First-principles data

Within HSE06, NaAgAl<sub>2</sub>S<sub>4</sub> [I-42m] is found to have a calculated direct band gap of 3.30 eV and a calculated E<sub>g</sub> (with SOC) of 3.21 eV.
Ba3La2UN6 [C2/m] was studied in HSE06, where its calculated direct band gap equals 1.13 eV, its calculated E<sub>g</sub> (with SOC) equals 1.00 eV and its calculated E<sub>g</sub>^dir (with SOC) equals 1.00 eV.
Ca<sub>4</sub>Bi<sub>2</sub>O [Pnma] was studied in HSE06, where its calculated direct band gap equals 1.46 eV.
α-tin selenide [Pnma] (structure relaxed with r2SCAN+rVV10) was studied in G0W0@r2SCAN, where its calculated direct band gap equals 1.55 eV. Experiment gives it a smallest direct gap of 1.3 eV.
KNpH<sub>2</sub>Br<sub>8</sub> [P-1] was studied in HSE06, where its calculated direct band gap equals 1.94 eV.
Within HSE06, MoTe<sub>2</sub>O<sub>7</sub> [P2<sub>1</sub>/c] is found to have a calculated direct band gap of 4.10 eV and a calculated E<sub>g</sub> (with SOC) of 4.02 eV.
Within HSE06, AgMg2WO6 [P1] is found to have a calculated direct band gap of 1.37 eV and a calculated E<sub>g</sub> (with SOC) of 1.37 eV.
Ca<sub>2</sub>TeO<sub>5</sub> [P2<sub>1</sub>/c] was studied in r²SCAN, where its calculated direct band gap equals 3.44 eV and its calculated E<sub>g</sub> (with SOC) equals 3.41 eV.
Bi<sub>2</sub>In<sub>3</sub>OF<sub>13</sub> [P-1] was studied in HSE06, where its calculated direct band gap equals 3.57 eV and its calculated E<sub>g</sub> (with SOC) equals 3.41 eV.
Within HSE06, Tl<sub>3</sub>SmHo<sub>2</sub>S<sub>6</sub> [C2/m] (remark: 4f levels left out) is found to have a calculated direct band gap of 2.54 eV, a calculated E<sub>g</sub> (with SOC) of 1.98 eV and a calculated E<sub>g</sub>^dir (with SOC) of 2.35 eV.
KHo<sub>2</sub>CuSe<sub>4</sub> [Cmcm] was studied in HSE06 (remark: 4f levels left out), where its calculated direct band gap equals 1.94 eV.
SrZnTe<sub>2</sub> [P3m1] was studied in r²SCAN, where its calculated direct band gap equals 0.86 eV.
Sr<sub>2</sub>PoO<sub>4</sub> [Pbam] was studied in r²SCAN, where its calculated direct band gap equals 2.21 eV and its calculated E<sub>g</sub> (with SOC) equals 1.23 eV.
Within r2SCAN+rVV10, Pb3TiO5 [Pmm2] is found to have a calculated direct band gap of 2.74 eV.
Within r²SCAN, Na<sub>3</sub>Ag<sub>2</sub>SbO<sub>6</sub> [C2/m] is found to have a calculated direct band gap of 0.83 eV and a calculated E<sub>g</sub> (with SOC) of 0.74 eV.
Rb<sub>2</sub>PdC<sub>2</sub> [P-3m1] was studied in r²SCAN, where its calculated direct band gap equals 1.73 eV. Measurements on Rb2PdC2 (P-3m1) find a smallest direct gap of 2.77 eV (powder, diffuse reflectance).